{"compound": "Cr2NbC2N", "space_group": "No. 38", "method": "PBEsol+DMFT", "electronic heat capacity coefficient [mJ/(mol K²)]": 4.794}
{"compound": "ScRuSi", "space_group": "P-62m", "experiment": "ScRuSi (Pnma): Sommerfeld coefficient 12.09 mJ/(mol K²) (from 1.8 to 6 K, from the heat capacity, on a polycrystal)", "method": "PBEsol+DMFT", "electronic heat capacity coefficient [mJ/(mol K²)]": 2.070}
{"compound": "GaAgTi", "space_group": "No. 38", "system": "on the lattice of ScAgGa", "method": "PBEsol+DMFT", "electronic heat capacity coefficient [mJ/(mol K²)]": 9.144}
{"compound": "Ga2ZnCo9", "space_group": "No. 123", "system": "-4.5% biaxial strain in the (001) plane", "method": "PBEsol+DMFT", "electronic heat capacity coefficient [mJ/(mol K²)]": 130.1}
{"compound": "niobium(II) sulfide (NbS)", "space_group": "No. 187", "method": "PBEsol+DMFT", "electronic heat capacity coefficient [mJ/(mol K²)]": 3.676}
{"compound": "V3Se2", "space_group": "No. 139", "method": "PBEsol+DMFT", "electronic heat capacity coefficient [mJ/(mol K²)]": 9.070}
{"compound": "Al3CoW2", "space_group": "No. 166", "system": "-3% biaxial strain in the (0001) plane", "method": "PBEsol+DMFT", "electronic heat capacity coefficient [mJ/(mol K²)]": 3.282}
{"compound": "molybdenum monophosphide (MoP)", "space_group": "No. 187", "system": "-1% biaxial strain in the (11-20) plane", "experiment": "MoP (P-6m2): Sommerfeld coefficient 2.38 mJ/(mol K²) (from the heat capacity, on a single crystal)", "method": "PBEsol+DMFT", "electronic heat capacity coefficient [mJ/(mol K²)]": 2.006}